Simulation summary

HSE06+D3 gives cubic Cr3Ir (space group Pm-3n, cubic) a V/N of 13.6 Å3/atom. Measurements on Cr3Ir (Pm-3n) find a volume of 12.85 Å³/atom (diffraction). hybrid DFT (HSE06) predicts that rhombohedral Ca2AgRuO6 (space group R3, rhombohedral) has an electronic contribution to the dielectric constant of 17.2, an optical refractive index of 4.15, a refractive index anisotropy (Δn) of 0.201, a sub-bandgap reflectance of 0.374 and an electronic polarizability of 25.2 Å³ per formula unit. DFT (r2SCAN) gives a Si-on-C antisite defect paired with a F interstitial defect (Si(C)–F(i)) in 4H-SiC a (+/3+) level relative to the valence band maximum of 0.20 eV and a (-/+) level relative to the valence band maximum of 1.14 eV. DFT (r2SCAN) predicts that orthorhombic Am4Pd3Cu (space group Pmm2, orthorhombic) has a J_s of 1.74 T and a spin polarisation P(E_F) of 44 %. r2SCAN+rVV10 gives a neutral missing Te atom (V(Te)) (next to 1 Mo and 2 Ti) in orthorhombic Ti2WMoTe8 (space group Pmm2, orthorhombic) (supercell size: 24 atoms) a DOS near E_F (about ±0.4 eV) of 0.503 states/eV per atom. DFT (r2SCAN) predicts that orthorhombic FeGeOTe (space group P212121, orthorhombic) has an energy above the convex hull of 229 meV atom⁻¹, an E_coh of 3.94 eV/atom, a D_calc of 5.46 g/cm³ and a ΔE_f with SOC of -0.525 eV/atom. r2SCAN+U predicts that trigonal LiBa4MnW2O12 (space group P3m1, trigonal) has a D_calc of 7.06 g/cm³ and a ΔE vs. competing phases of 12 meV atom⁻¹. hybrid DFT (HSE06) gives cubic La4Te3 (space group I-43d, cubic) a calculated band gap in the presence of spin-orbit coupling of 0.00 eV. r2SCAN+rVV10 gives amorphous Ge50Se25Te25 (remark: a learned potential made the glass) a harmonic vibrational heat capacity per unit mass at 500 K of 0.279 J/g·K and a harmonic vibrational heat capacity per unit mass at 600 K of 0.281 J/g·K. r2SCAN+rVV10 gives Sr5CaBi4 (space group C2/m) a formation energy from the elements of -1.02 eV/atom. PET-MAD-S 1.6 (machine-learned potential) gives cubic Ca6SnSiNF (space group F-43m, cubic) a G_VRH of 40.78 GPa, a polycrystalline Young's modulus (Hill) of 96.06 GPa, a maximum zone-centre phonon frequency ω_max of the modelled cell of 450.9 cm⁻¹, a Poisson's ratio (Voigt–Reuss–Hill average) of 0.178, an isotropic aggregate V_P of 5.803 km s⁻¹ and a transverse acoustic velocity v_T in polycrystalline form of 3.633 km s⁻¹. LDA (VWN) gives cubic Hf4BN3 (space group Pm-3m, cubic) a DOS near E_F (about ±0.2 eV) of 0.286 states/eV per atom. DFT (r2SCAN) gives PbMn2STe2 (space group Imm2) (remark: not the ground state) a formation energy from the elements of -0.55 eV/atom. r2SCAN+rVV10 predicts that tetragonal BaScPt (space group P4/nmm, tetragonal) has an energy above the convex hull of 56 meV atom⁻¹, an E_coh of 5.00 eV/atom, a D_calc of 6.81 g/cm³ and a ΔE_f with SOC of -0.803 eV/atom. DFT (r2SCAN) gives orthorhombic GaCrS3 (space group Pnma, orthorhombic) (absolute temperature 300 K) a frequency at 50% cumulative lattice thermal conductivity for 100 nm grains of 85 cm⁻¹ and a frequency at 90% cumulative lattice thermal conductivity for 100 nm grains of 161 cm⁻¹. r2SCAN0 predicts that cubic Ag3PO4 has a length of lattice vector a of 6.008 Å. As measured, Ag3PO4 (P-43n) has a = 6.01 Å (H2_1, diffraction).